FeGe2 [C2/m]; r²SCAN; stiffness matrix element C44: 112 GPa; stiffness matrix element C55: 75.5 GPa; stiffness matrix element C66: 80.6 GPa; stiffness matrix element C15: 9.7 GPa; stiffness matrix element C25: 19.5 GPa; stiffness matrix element C35: 0.1 GPa
Ta2Ru6C [Fm-3m]; r²SCAN; stiffness matrix element C11: 474 GPa; stiffness matrix element C12: 229 GPa; stiffness matrix element C44: 206 GPa
GdRu2Ge2 [I4/mmm]; r²SCAN; stiffness matrix element C11: 233 GPa; stiffness matrix element C12: 112 GPa; stiffness matrix element C13: 96.9 GPa; stiffness matrix element C33: 213 GPa; stiffness matrix element C44: 61.2 GPa; stiffness matrix element C66: 93.6 GPa
MnN2F2 [C2/m]; r2SCAN+rVV10 (remark: elastically unstable); stiffness matrix element C46: 1.7 GPa
YbB12 [Fm-3m]; r²SCAN; stiffness matrix element C11: 425 GPa; stiffness matrix element C12: 110 GPa; stiffness matrix element C44: 245 GPa [experimental value: C44 = 177.4 GPa (by ultrasonic pulse echo, on a single crystal)]
CsCrP2S7 [C2]; r²SCAN; stiffness matrix element C11: 75.0 GPa; stiffness matrix element C12: 13.7 GPa; stiffness matrix element C13: 7.2 GPa; stiffness matrix element C22: 47.3 GPa; stiffness matrix element C23: 4.0 GPa; stiffness matrix element C33: 16.4 GPa
Sn3SeS3 [P21/m]; r2SCAN+rVV10; stiffness matrix element C11: 27.6 GPa; stiffness matrix element C12: 22.1 GPa; stiffness matrix element C13: 14.4 GPa; stiffness matrix element C22: 84.4 GPa; stiffness matrix element C23: 13.6 GPa; stiffness matrix element C33: 43.1 GPa
Ca2LaIrO6 [P21/c]; r²SCAN; stiffness matrix element C44: 42.9 GPa; stiffness matrix element C55: 43.8 GPa; stiffness matrix element C66: 62.9 GPa; stiffness matrix element C15: 0.7 GPa; stiffness matrix element C25: 17.2 GPa; stiffness matrix element C35: -9.1 GPa